Computed values

r2SCAN gives Zr4RuCu (Cmmm) a formation energy of -0.28 eV atom⁻¹.
r2SCAN gives stannite-type CZSiS a mean energy of the filled sulfur 3p states measured from the valence band edge of -4.39 eV.
CAM-B3LYP gives rock-salt strontium monotelluride (geometry: r2SCAN-rVV10) a calculated energy band gap of 5.12 eV. Measurements on it find a smallest direct gap of 3.6 eV (optical spectroscopy).
r2SCAN gives HfZrNiIr (F4̄3m, cubic) an average Bader charge of Hf of 1.60 e, an average Bader charge of Zr of 1.60 e, an average Bader charge of Ni of -0.91 e and an average Bader charge of Ir of -2.28 e.
r²SCAN+rVV10 gives hexagonal Ti₂AlN(0001)/tetragonal Ti₃Ge(110) a work of interfacial separation of 4.13 J m⁻², a minimum distance across the interface d_min of 2.56 Å and a work function difference (film minus the substrate) of 1.15 eV.
r²SCAN+rVV10 gives PaSe₂I₂ (C2/m, monoclinic) a magnetic moment on the protactinium atom of 0.92 μ_B.
revPBE predicts that DyCuGe (P6₃mc, hexagonal) has a formation energy of -0.67 eV atom⁻¹.
r²SCAN+SOC gives the Zr_Hf defect (site 4 of 4) in Hf₇C₃ (R3̄m, rhombohedral) (substitution level 1/28) (remark: doubtful: it includes the strain energy of another functional's geometry) a substitutional energy of 0.06 eV.
r²SCAN+rVV10 predicts that Ba₂TiSe₅ (P2₁/c, monoclinic) has a shear elastic modulus of 21.0 GPa, an elastic modulus of 53.5 GPa, a Poisson ratio of 0.27, a ρ_calc of 5.19 g/cm3, a bulk modulus of elasticity of 38.8 GPa and a universal elastic anisotropy index of 0.57.
r2SCAN predicts that KRhF₆ (R3̄, rhombohedral) has a principal component of the electric field gradient at the fluorine site of 17.8 ×10²¹ V/m² and an EFG asymmetry (F) of 0.45.
PET-OMat-S (machine-learned potential) predicts that SrPtZnAl2 (I4mm) has a V/N of 20.7 Å³ per atom.
r²SCAN + SOC gives K2Pt(CO3)2 (C2/m) a SOC-corrected r2SCAN band gap of 1.73 eV.
r2SCAN predicts that YMg₂CuAu₄ (R3̄m, rhombohedral) has a calculated energy band gap of 0.00 eV.
r²SCAN+rVV10 predicts that hexagonal WC(101̄0)/tetragonal TiH₂(112), fit 3 has a work of interfacial separation of 3.05 J m⁻², a minimum distance across the interface d_min of 2.03 Å and a work function difference (film minus the substrate) of 2.14 eV.
r²SCAN+rVV10 shifted to the HSE06 gap gives C7H6FNO (P21/c) a RI (long-wavelength limit) of 1.74, a high-frequency dielectric constant of 3.01, an index of refraction at 589 nm of 1.78, an optical birefringence (λ → ∞) of 0.293, a birefringence (λ = 589 nm) of 0.324 and an Abbe number (νd) of 23.
r2SCAN predicts that Sc₅Pt₂Bi (Cmcm, orthorhombic) has a formation energy of -0.94 eV atom⁻¹.
r²SCAN+rVV10 gives germanium-silicon-selenium glass (25 at.% Ge, 11 at.% Si and 64 at.% Se) (remark: a learned potential made the glass; this method failed its lab check; its conductivities tend to be low) a κAF(100 K) of 0.135 W m⁻¹ K⁻¹, a κAF(150 K) of 0.145 W m⁻¹ K⁻¹, a κAF(200 K) of 0.150 W m⁻¹ K⁻¹, a κAF(250 K) of 0.152 W m⁻¹ K⁻¹, a κAF(400 K) of 0.155 W m⁻¹ K⁻¹ and a κAF(500 K) of 0.156 W m⁻¹ K⁻¹.
r²SCAN+rVV10 predicts that Sm₂Te₂S (Cmcm, orthorhombic) has a V/N of 29.7 Å³ per atom.
r2SCAN predicts that Ag₇SeS₂F₂ (Imm2, orthorhombic) has a real part of the dielectric constant at a wavelength of 633 nm of 6.6 and an imaginary part of the dielectric function at 633 nm of 2.1.
HSE06 gives the Hᵢ defect in In₃AsP₂ (Cc, monoclinic) a (+1/0) level relative to the valence band maximum of 1.07 eV and a (+1/0) level's depth below the conduction band minimum of 0.00 eV.
HSE06 gives MgCdS₂ (P4/mmm, tetragonal) (pressurized to 3 GPa) a calculated energy band gap of 1.22 eV.
r2SCAN predicts that Mg2Pd5Te (Pbam) has a real part of the dielectric constant at a wavelength of 633 nm of -5.5 and an imaginary part of the dielectric function at 633 nm of 21.
r2SCAN predicts that Cs₃RuF₆ (C2/m, monoclinic) has a formation energy of -2.61 eV atom⁻¹.
r2SCAN predicts that SrCa₂Al (P4mm, tetragonal) has an a of 3.906 Å, a c lattice constant of 9.673 Å, a ρ_calc of 2.191 g/cm3 and a ⟨dNN⟩ of 3.447 Å.
r2SCAN predicts that BaNiScS₃ (P1̄, triclinic) has a Pugh's ductility index (B/G) of 1.68, a longitudinal sound velocity of 5.12 km s⁻¹, a vt of 2.95 km s⁻¹, a mean sound velocity vm of 3.28 km s⁻¹, a Debye temp. of 347 K and a minimum lattice thermal conductivity κ_min of 0.78 W m⁻¹ K⁻¹.
r²SCAN+rVV10 predicts that Cd2ZrF8·6H2O (C2/c) has an in-plane electron mass of 0.57 m_0, an electron effective mass mn* (density of states) of 0.56 m_0, an effective density of states in the conduction band at room temperature of 1.1e+19 cm^-3, an energy difference between the first and second conduction bands of 0.55 eV, an effective mass of a hole (m*h) of 11 m_0 and a mh* (∥ layers) of 20 m_0.
r2SCAN predicts that Sr2Sc2Sn2O (I4/mmm) has a bulk modulus B of 56 GPa.
r2SCAN gives Ir2ZnSi (Cmcm) an absorption cross section per particle volume (C_abs/V) for a small sphere immersed in water, 400 to 700 nm of 16 μm²/μm³ and an absorption cross section per particle volume (C_abs/V) for a small sphere immersed in water, 700 to 1350 nm of 7.3 μm²/μm³.
HSE06 gives Mg₂AsN₃ (Cmc2₁, orthorhombic) a calculated min. direct gap of 4.25 eV.
r²SCAN+rVV10 predicts that SnTi₂Te₆ (C2/m, monoclinic) (remark: doubtful) has a density of electronic states g(E) within roughly 0.2 eV on either side of the Fermi level of 0.411 states/eV per atom.
HSE06 gives Ti₂W₃S₄Se₆ (P3m1, trigonal) (remark: doubtful: it includes the strain energy of another functional's geometry) a formation energy of -0.73 eV atom⁻¹.
r²SCAN + SOC predicts that La₂PdS₃ (C2/c, monoclinic) has a S (undoped, τ ∝ 1/DOS, 900 K) of -698 μV/K.